| crystal | space group | case | method | remark | result | lab value |
|---|---|---|---|---|---|---|
| B4 O12 Sc3 Y1 | P-1 | - | r2SCAN | - | rms displacement at 298 K (Y, a) 0.077 Å; rms displacement at 298 K (Y, b) 0.069 Å; rms displacement at 298 K (Y, c) 0.071 Å; rms displacement at 298 K (Sc, a) 0.068 Å; rms displacement at 298 K (Sc, b) 0.068 Å; rms displacement at 298 K (Sc, c) 0.069 Å | - |
| Ta3 W1 | Immm | - | r2SCAN | - | mean phonon frequency (Ta) 135 cm-1; mean phonon frequency (W) 144 cm-1 | - |
| ZnHgSe2 | Cm | - | MACE-MPA-0 (machine-learned potential) | - | lowest optical phonon at the zone centre (negative if imaginary) 18.74 cm⁻¹ | - |
| Zr2RhGa8 | P4/mmm | - | r2SCAN | - | electrons per atom (filled shells, Zr 4d) 3.3; band centre from the Fermi level (filled shells, Zr 4d) -2.89 eV; electrons per atom (filled shells, Rh 4d) 8.4; band centre from the Fermi level (filled shells, Rh 4d) -3.50 eV; electrons per atom (filled shells, Ga 4s) 1.0; band centre from the Fermi level (filled shells, Ga 4s) -6.97 eV | - |
| Ga8 Ni6 Si1 | R-3 | - | r2SCAN | - | bulk modulus 149 GPa | - |
| Nb2 Rh1 Zn1 | P4/mmm | - | r2SCAN | - | field gradient Vzz (Zn) -1.88 ×10²¹ V/m²; field gradient's asymmetry (Zn) 0.00; quadrupole coupling size (Zn) 5.53 MHz; highest NQR line (Zn) 1.66 MHz | - |
| Br7 Hg2 K2 Rb1 | I4/mmm | - | r2SCAN+rVV10 | - | electrons per atom (filled shells, Br 4p) 5.6; band centre from the valence band top (filled shells, Br 4p) -1.67 eV | - |
| Al1 O4 Ta1 | I41md | tantalum self-interstitial | r2SCAN with HSE06 band edges | further charges may be stable | unpaired electrons (charge +5) 0.00; unpaired electrons (charge +4) 1; unpaired electrons (charge +2) 1; unpaired electrons (charge +1) 0.00; unpaired electrons (charge 0) 1; unpaired electrons (charge -1) 0.00 | - |
| CdI2-type MgI2 | - | - | HSE06+D3 | - | calculated least direct gap 4.87 eV; calculated band gap with spin-orbit coupling 4.04 eV; density 4.77 g/cm³; energy above competing phases -704 meV/atom | density = 4.43 g/cm³ (298 K) |
| MoZn7 | Fm-3m | - | r2SCAN | - | rms displacement along one axis at 0 K (Mo) 0.034 Å; rms displacement along one axis at 0 K (Zn) 0.047 Å | - |
| BaSr3Zr4O12 | I4mm | - | r2SCAN+rVV10 | - | density 5.62 g/cm³; energy above competing phases 27 meV/atom; cohesive energy 6.94 eV/atom | - |
| K1 Nb1 O3 | Amm2 | 5 GPa | vdW-DF2 | doubtful | hole mass (harmonic mean over directions) 1.691 m_e | - |
| UWB4 | Cmmm | Zr substituting for U, 1 in 4 | r2SCAN | doubtful | net spin moment of the cell 5.18 μB | - |
| Cs4 O6 Rb1 Re1 | C2/m | - | r2SCAN shifted to the HSE06 gap | - | refractive index at long wavelengths 1.98; electronic permittivity 3.90; refractive index at 589 nm 2.05; birefringence at long wavelengths 0.026; birefringence at 589 nm 0.031; Abbe number 16 | - |
| Pt1 Sr4 | Pm-3m | - | r2SCAN | - | colour CIELAB (L*) 84; colour CIELAB (a*) -7; colour CIELAB (b*) 32; colour CIELAB (C*) 33 | - |
| chalcopyrite ZnSnSb2(110) on a cubic InSb(110) substrate | - | - | HSE06 | not checked against measurements | valence offset (film less substrate) 0.09 eV; conduction offset (film less substrate) 0.36 eV | - |
| AgCuSbTe3 | P21/m | - | r2SCAN+rVV10 | - | states at the Fermi level per eV per atom of its element (Ag 4d) 0.18; states at the Fermi level per eV per atom of its element (Cu 3d) 0.18; states at the Fermi level per eV per atom of its element (Sb 5s) 0.080; states at the Fermi level per eV per atom of its element (Sb 5p) 0.15; states at the Fermi level per eV per atom of its element (Te 5s) 0.011; states at the Fermi level per eV per atom of its element (Te 5p) 0.59 | - |
| Ca2AlO4 | I4/mmm | - | r2SCAN | - | lattice constant a 3.679 Å; lattice constant c 11.86 Å; density 3.539 g/cm³; mean distance to the nearest neighbour 1.994 Å | - |
| Hf2 N2 O1 | P1 | - | r2SCAN | signs depend on the cell's orientation | piezoelectric stress coefficient (e11) 0.23 C/m²; piezoelectric stress coefficient (e12) -0.11 C/m²; piezoelectric stress coefficient (e13) -0.01 C/m²; piezoelectric stress coefficient (e14) 0.02 C/m²; piezoelectric stress coefficient (e15) 0.01 C/m²; piezoelectric stress coefficient (e16) 0.08 C/m² | - |
| Ti5NbZn6 | Immm | - | MACE-MPA-0 (machine-learned potential) | - | bulk modulus 125 GPa | - |
| Br1 O1 Pr1 | P4/nmm | praseodymium-site vacancy | r2SCAN+rVV10 with HSE06 band edges | 4f levels left out | transition level above valence band (+3/+2) 0.56 eV; transition level below conduction band (+3/+2) 4.96 eV; transition level above valence band (+2/+1) 1.17 eV; transition level below conduction band (+2/+1) 4.36 eV; transition level above valence band (+1/-2) 1.48 eV; transition level below conduction band (+1/-2) 4.05 eV | - |
| O3 Sn1 Sr1 | P21/m | - | r2SCAN | - | electron density of states mass 0.43 m_e; effective density of conduction states at 300 K 7e+18 per cm³; distance to the next conduction band 2.43 eV; hole mass 3.0 m_e; hole density of states mass 5.6 m_e; effective density of valence states at 300 K 3.3e+20 per cm³ | - |
| Ag(111) on top of antifluorite-structured Na2O(111) | - | - | r2SCAN+rVV10 | this method failed a lab check: a work of adhesion's change between two substrates | work of separation 0.510 J/m²; work of adhesion (at most twice the metal's surface energy) 0.512 J/m²; contact angle 126 degrees | - |
| La1 O6 Pb1 Sb1 | P312 | 15 GPa | r2SCAN | - | change in volume -9.710 % | - |
| C1 N4 Ti5 | R-3m | - | a learned potential, quasi-harmonic to first order, on a structure that the potential relaxed and DFT didn't | - | mean linear thermal expansion at 300 K by a learned potential 6.6 10⁻⁶/K; mean linear thermal expansion from 300 to 1000 K by a learned potential 8.2 10⁻⁶/K; mean Grüneisen parameter at 300 K by a learned potential 1.82; thermal pressure coefficient at 300 K by a learned potential 5.65 MPa/K; thermal expansion along a at 300 K by a learned potential 6.6 10⁻⁶/K; thermal expansion along b at 300 K by a learned potential 6.6 10⁻⁶/K | TiC0.2N0.8 (alloy, Fm-3m): linear thermal expansion coefficient = 9.28 10⁻⁶/K (298 to 1273 K, high-temperature powder XRD) |
| Hf2 Zn1 | I4/mmm | (105) facet | r2SCAN | - | work function 3.98 eV | - |
| Ga1 La5 | C2/m | - | r2SCAN | - | states at the Fermi level per eV per atom of its element (La 5d) 0.95; states at the Fermi level per eV per atom of its element (La 4f) 0.12; states at the Fermi level per eV per atom of its element (Ga 4s) 0.028; states at the Fermi level per eV per atom of its element (Ga 4p) 0.41 | - |
| Ga4 In1 N5 | I-4 | - | r2SCAN | - | density 6.35 g/cm³; energy above competing phases 29 meV/atom; cohesive energy 4.28 eV/atom | - |
| As4 B1 Ga3 | P-4m2 | - | PET-MAD-S 1.6+D3(BJ) (machine-learned potential) | - | lowest optical phonon at the zone centre (negative if imaginary) 75.61 cm⁻¹ | - |
| C26H10F2N4Se2 | P-1 | - | r2SCAN+rVV10 | - | formation energy 0.11 eV per atom | - |
| Ge2 O6 Zr1 | P-31m | (10-11) facet | r2SCAN+rVV10 | - | surface energy 1.48 J/m² | - |
| Ca2PtCuN | P4/mmm | - | r2SCAN | - | quadrupole coupling size (Cu) 52.2 MHz; highest NQR line (Cu) 26.1 MHz; field gradient Vzz (N) 3.63 ×10²¹ V/m²; field gradient's asymmetry (N) 0.00; quadrupole coupling size (N) 1.80 MHz; highest NQR line (N) 1.35 MHz | - |